Calculated properties

CaZrZn2 [P4/mmm] / r2SCAN meta-GGA / principal EFG component Vzz at the Ca site: -2.42 ×10²¹ V/m² / asymmetry parameter of the electric field gradient at Ca: 0.00 / absolute value of the nuclear quadrupole coupling constant of calcium: 2.39 MHz / frequency of the uppermost Ca NQR line: 0.513 MHz / principal EFG component Vzz at the Zr site: 9.10 ×10²¹ V/m² / asymmetry parameter of the electric field gradient at Zr: 0.00
TaPd [P4/nmm] / r2SCAN meta-GGA / formation energy per atom: -0.4 eV/atom
KCaBO3 [P6_3/mmc] / r2SCAN meta-GGA / electron mass m* in the basal (ab) plane: 0.75 mₑ / effective mass of electrons along the crystallographic c axis: 0.37 mₑ
Ba3WN4 [Pmn21] / r2SCAN meta-GGA / hole effective mass along [010]: 1.2 mₑ / hole effective mass along a: 1.4 mₑ / hole effective mass along c: 2.5 mₑ
C6H6MnO6S [Pnma] / r2SCAN+rVV10 / TN: 23 K / T_ord (mean field): 34 K / paramagnetic Curie temperature θp: -34 K / energy width of the spin-wave spectrum: 3.5 meV / speed of the fastest magnons: 1.8 km/s
YSc2In3Se6 [C2/m], conduction electrons / r2SCAN + spin-orbit coupling (remark: The undoped crystal's own electrons and holes change the coefficient by 10 μV/K or more up to 10¹⁹ per cm³ at 600 K and up to 10²⁰ at 900 K, and the second set's often at heavier doping and lower temperature too. Those values, of which some even have their sign reversed, hang on the gap, and on giving electrons and holes the same relaxation time. r2SCAN usually makes a gap too narrow) / peak relaxation-time-normalized power factor at 300 K: 24 ×10¹⁰ W/(m K² s) / peak relaxation-time-normalized power factor at 600 K: 44 ×10¹⁰ W/(m K² s) / peak relaxation-time-normalized power factor at 900 K: 57 ×10¹⁰ W/(m K² s)
C10H16O10Zn [P-1] / r2SCAN+rVV10 / O 2p orbital occupancy per atom: 4.8 / centre of gravity of the occupied O 2p states with respect to the top of the valence band: -4.77 eV
Ta2Co3Rh3 [Pmmm] / r2SCAN meta-GGA / density of states at the Fermi level: 0.54 per eV per atom
K2GeAs2 [Ibam] / r2SCAN+rVV10 / atomic volume: 30 Å^3/atom; vs experiment: volume 30.58 Å³/atom (diffraction)
CaLa2Te4 [I-42d] / r2SCAN and r2SCAN+rVV10 / optical permittivity ε_opt: 9.63 / ε_ion: 11.7 / refractive index: 3.10 / optical birefringence: 0.020 / R (below Eg): 0.263 / electronic contribution to the polarizability: 39.7 Å³ per formula unit
AcSc(BO3)2 [R-3] / r2SCAN meta-GGA / stiffness matrix element C15: -21.3 GPa
BaPdSn2 [R-3m] / r2SCAN meta-GGA / ⟨V_Bader⟩(Ba): 29.9 Å^3 / ⟨V_Bader⟩(Pd): 25.1 Å^3 / ⟨V_Bader⟩(Sn): 30.0 Å^3
TiWP2 [P-3m1] / r2SCAN meta-GGA / bare Drude plasma energy: 3.47 eV / lowest of the three principal unscreened plasma energies: 3.07 eV / first (lowest) plasmon energy: 21.77 eV / localized surface plasmon resonance quality factor −ε1/ε2 at 633 nm: 0.11 / fraction of incident sunlight absorbed by an opaque specimen: 43 % / daylight transmission at 10 nm thickness: 23 %
Sc4PAsSb2 [P2/m] / r2SCAN-L / D(E) averaged from about 0.2 eV below to about 0.2 eV above EF: 0.171 states/eV per atom
Mn3GaVSe8 [R3m] / r2SCAN meta-GGA / phonon free energy at 50 K: 27 meV atom⁻¹ / phonon free energy at 100 K: 22 meV atom⁻¹ / phonon free energy at 200 K: 1 meV atom⁻¹ / phonon free energy at 298 K: -32 meV atom⁻¹ / phonon free energy at 600 K: -177 meV atom⁻¹ / phonon free energy at 1000 K: -428 meV atom⁻¹
AuSb4 [P2_1/c] / r2SCAN+rVV10 / ⟨V_Bader⟩(Au): 24.8 Å^3 / ⟨V_Bader⟩(Sb): 29.2 Å^3